DFT results

## TiSnTaS6 (space group P3m1)
rVV10 results
elastic stiffness c33: 44.72 GPa
elastic stiffness c44: 10.96 GPa
VRH Poisson's ratio: 0.251

## CsAcSSe (space group R3m)
PBEsol results
elastic stiffness c33: 54.60 GPa
elastic stiffness c44: 11.09 GPa
VRH Poisson's ratio: 0.295
longitudinal sound speed in the polycrystalline material: 3.088 km/s
shear sound speed (polycrystalline): 1.664 km/s
Debye temperature from elastic wave velocities: 168.2 K

## rock salt EuTe
r²SCAN+D4 results
elastic stiffness c33: 98.3 GPa
elastic stiffness c44: 17.3 GPa
elastic stiffness c66: 17.3 GPa
expt.: C44 = 16.3 GPa (77.6 K)

## Cs2AgBiBr6 (space group Fm-3m)
r²SCAN+rVV10 results
elastic stiffness c33: 49.1 GPa
elastic stiffness c44: 8.5 GPa
elastic stiffness c66: 8.5 GPa
expt.: C44 = 10.1 GPa (single crystal, 293 K, Brillouin light scattering)